orthorhombic Ga2GeS4 (Cccm, orthorhombic)
functional: r²SCAN
remark: has imaginary modes; without LO-TO splitting
highest zone-center phonon: 413 cm⁻¹

LaIrAl (P-62m)
functional: SevenNet-l3i5 (machine-learned potential)
remark: without LO-TO splitting
highest zone-center phonon: 284 cm⁻¹

cubic GaRe3 (Fm-3m, cubic), at the lattice parameters of Mn3Ga
functional: r²SCAN
remark: without LO-TO splitting
highest zone-center phonon: 201 cm⁻¹

orthorhombic Pd3Sr2 (Immm, orthorhombic)
functional: r²SCAN
remark: without LO-TO splitting
highest zone-center phonon: 181 cm⁻¹

cubic MnPt (Pm-3m, cubic)
functional: PBEsol
remark: not the ground state; without LO-TO splitting
highest zone-center phonon: 206 cm⁻¹

tetragonal Ca2SrBaP2O (I4mm, tetragonal), under uniaxial strain of +1% in the [001] direction, other dimensions fixed
functional: HISS
remark: without LO-TO splitting
highest zone-center phonon: 397 cm⁻¹

trigonal Pb2MgSe3 (P-3m1, trigonal), biaxial ε∥ = +1.2%, (0001) plane
functional: PBEsol
remark: without LO-TO splitting
highest zone-center phonon: 220 cm⁻¹

tetragonal In2CdSiAs4 (I-42m, tetragonal)
functional: r²SCAN
remark: without LO-TO splitting
highest zone-center phonon: 371 cm⁻¹

rhombohedral ordered Sn0.5Ge0.5S0.25Te0.75 (R3m, rhombohedral)
functional: PBEsol
remark: without LO-TO splitting
highest zone-center phonon: 201 cm⁻¹

monoclinic Nb2Y2C3 (C2/m, monoclinic)
functional: PBEsol
remark: without LO-TO splitting
highest zone-center phonon: 625 cm⁻¹

orthorhombic VNaTe3 (C2221, orthorhombic)
functional: PBEsol
remark: without LO-TO splitting
highest zone-center phonon: 301 cm⁻¹

tetragonal Zr3Ba4O10 (I4/mmm, tetragonal)
functional: SevenNet-l3i5+D3(BJ) (machine-learned potential)
remark: without LO-TO splitting
highest zone-center phonon: 690 cm⁻¹

monoclinic SrCu(OH)4·H2O (P2/c, monoclinic)
functional: r²SCAN
remark: without LO-TO splitting
highest zone-center phonon: 3779 cm⁻¹

monoclinic TaBi2AgO6 (P21/c, monoclinic)
functional: r²SCAN
remark: has imaginary modes; without LO-TO splitting
highest zone-center phonon: 809 cm⁻¹

HgBeSe2 (P-4m2)
functional: r²SCAN
remark: without LO-TO splitting
highest zone-center phonon: 481 cm⁻¹

α-BiB3O6 (C2, monoclinic)
functional: r²SCAN
remark: without LO-TO splitting
highest zone-center phonon: 1476 cm⁻¹
measured: highest zone-centre phonon = 1484 cm⁻¹ (single crystal, 300 K, polarized infrared reflectivity)

monoclinic Al4N3P (Cm, monoclinic)
functional: r²SCAN
remark: without LO-TO splitting
highest zone-center phonon: 661 cm⁻¹

CrRh (P4/mmm)
functional: MACE-MPA-0 (machine-learned potential)
remark: without LO-TO splitting
highest zone-center phonon: 185 cm⁻¹

hexagonal Hf2S (P63/mmc, hexagonal), biaxial ε∥ = -0.75%, (0001) plane
functional: HSE06
remark: without LO-TO splitting
highest zone-center phonon: 328 cm⁻¹

tetragonal GaZn2YMg (I-4m2, tetragonal)
functional: HSE06
remark: without LO-TO splitting
highest zone-center phonon: 268 cm⁻¹

triclinic U3O10H2 (P-1, triclinic)
functional: r²SCAN
remark: without LO-TO splitting
highest zone-center phonon: 3560 cm⁻¹

tetragonal Au2ThGe2 (I4/mmm, tetragonal)
functional: r²SCAN
remark: has imaginary modes; without LO-TO splitting
highest zone-center phonon: 272 cm⁻¹

tetragonal Zn4Si (I4/m, tetragonal)
functional: PBEsol
remark: without LO-TO splitting
highest zone-center phonon: 198 cm⁻¹

tetragonal ThSrP2S8 (P42/mbc, tetragonal)
functional: r2SCAN+rVV10
remark: without LO-TO splitting
highest zone-center phonon: 618 cm⁻¹